DFT results

r²SCAN and r²SCAN+rVV10 run on Rb2PbCl6 in Fm-3m finished: ε(0) = 6.6
r2SCAN run on Sr6CaHf(BO3)6 in R-3 finished: ε(0) = 11.7
PBEsol run on CsPbBr3 in Cmcm finished: ε(0) = 15.9; vs experimental value: CsPbBr3 (Pnma): static permittivity 20.5 (MHz dielectric measurement)
r²SCAN+rVV10 and HSE06 run on CuSb2F12 in P-1 finished: ε(0) = 4.6
r2SCAN run on Cu2SO4 in C2/c finished: ε(0) = 6.6
PBEsol run on GaNbO4 in C2/m, +0.75% (001) biaxial strain finished: ε(0) = 16.9
PBEsol run on B4As3P in P-43m (remark: doubtful) finished: ε(0) = 9.9
r2SCAN run on ordered Mg0.5Hg0.25Zn0.25S in R3m finished: ε(0) = 9.5
r²SCAN+U and HSE06 run on NiSeO4·H2O in C2/c finished: ε(0) = 5.9
r²SCAN and HSE06 run on BaGd2ZnO5 in Pnma finished: ε(0) = 21.3; vs experimental value: static permittivity 17.2 (ceramic, at 9.8 GHz)
r²SCAN+rVV10 and HSE06 run on MnSb2S4 in C2/m finished: ε(0) = 22.8
r2SCAN run on KCN in Pmmn, +6.75% [001]/[100] shear strain finished: ε(0) = 4.5; vs experimental value: unstrained KCN (Fm-3m): static permittivity 6.15 (298 K, at 2 MHz)
PBEsol run on RbNbO3 in P4mm finished: ε(0) = 29.9; vs experimental value: RbNbO3 (Amm2): static permittivity 76 (powder, 200 K, dielectric measurement)
r2SCAN run on NaGaGeSe2S2 in C2 finished: ε(0) = 8.2
PBEsol run on α-rhombohedral B, -2.4% (0001) biaxial strain (remark: doubtful) finished: ε(0) = 9.7; vs experimental value: unstrained B (β-rhombohedral, R-3m): static permittivity 10.6
r²SCAN and r²SCAN+rVV10 run on Ba3Te2Se in P-3m1 finished: ε(0) = 11.5
r2SCAN run on DyP5 in P21/m finished: ε(0) = 13.5
BLYP run on RbKNaRhH6 in P3m1 finished: ε(0) = 6.5
r2SCAN run on K3NaTh2O6 in C2/c finished: ε(0) = 12.7
r2SCAN run on BaLu2O4 in Pnma finished: ε(0) = 17.4
r²SCAN+U and HSE06 run on NaCoF3 in Pnma finished: ε(0) = 7.5
r2SCAN run on Cs3PdH5 in P4/mbm finished: ε(0) = 10.0
r²SCAN+U and HSE06 run on trirutile Ta2VO6 finished: ε(0) = 27.6
r²SCAN+U+rVV10, with HSE06's ε∞ run on Mg2VWO6 in P1 finished: ε(0) = 17.5